Calculated properties

Q: What does DFT-r2SCAN give for Fe₃HfB₂ (P6/mmm, #191)?
A: The largest atomic moment is 1.72 μB, the magnetisation is 0.00 T, the size of the spin polarisation at Fermi level is 0.0 % and the lead of parallel spins over the best other order is -1 meV per magnetic atom.

Q: What does phonons alone in r2SCAN, at 300 K give for HgY₂H₂ (I4/mmm, #139)?
A: The mean free path of electrons at 300 K in r2SCAN is 6.6 nm.

Task: estimate the r2SCAN+rVV10 result for GdLa₂O₄Cl (P4/mmm, #123).
Answer: largest atomic moment 6.90 μB, magnetisation 0.00 T and lead of parallel spins over the best other order 0.0 meV per magnetic atom

Task: estimate the PBE+U result for double perovskite WMnBa₂O₆ (Fm3̄m, #225).
Answer: largest atomic moment 4.26 μB, magnetisation 0.00 T and lead of parallel spins over the best other order -5 meV per magnetic atom
Measurements on WMnBa2O6 (Fm-3m) find an ordered moment of 4.5 μB (cubic double perovskite, for Mn, 2 K, neutron powder diffraction).

Q: What does DFT-HSE06 give for Pb₄Ba₅Ra₃ (Pm, #6)?
A: The computed least direct gap is 0.24 eV.

Q: What does DFT-PBEsol give for 1T-TiLiS₂ (P3̄m1, #164) ((112̄0)-plane biaxial strain: +0.8%)?
A: The strain normal to the (11-20) plane is -0.338 %.

Q: What does r2SCAN+rVV10 give for Lu₂PbO₂ (I4/mmm, #139)?
A: The net magnetic moment is 0.00 μB/atom.

Task: estimate the DFT-r2SCAN result for Mo₁₁K₅O₃₁ (Amm2, #38).
Answer: volume 12.5 Å³/atom

Task: estimate the r2SCAN+rVV10 result for CrBa₂Se₂Br₂ (I4/mmm, #139).
Answer: largest atomic moment 3.46 μB, magnetisation 0.00 T and lead of parallel spins over the best other order -87 meV per magnetic atom

Q: What does DFT-r2SCAN give for TiNa₂PoO₆ (R3̄, #148)?
A: The volume is 11.8 Å³/atom.

Q: What does PET-OMAD-S (machine-learned potential) give for NbP (I4₁md, #109)?
A: The elastic constant C44 is 89.39 GPa, the Poisson's ratio (Hill average) is 0.278, the longitudinal speed of sound in a polycrystal is 6.733 km/s, the transverse speed of sound in a polycrystal is 3.735 km/s and the elastic Debye temperature is 496.0 K.
Experimentally, NbP (I41md) has a C44 of 109 GPa (tetragonal non-centrosymmetric, single crystal, 77 K, ultrasound pulse-echo).

Q: What does DFT-PBEsol give for BeWB (P6₃/mmc, #194) (wavelength: 633, thickness: 10)?
A: The chroma C* is 13, the share of sunlight that a flat surface absorbs is 40 %, the transmittance of daylight through a film 10 nm thick is 21 %, the width of the hyperbolic range of photon energy is 0.00 eV and the contrast of the reflectance between polarisations at 633 nm is 4 points.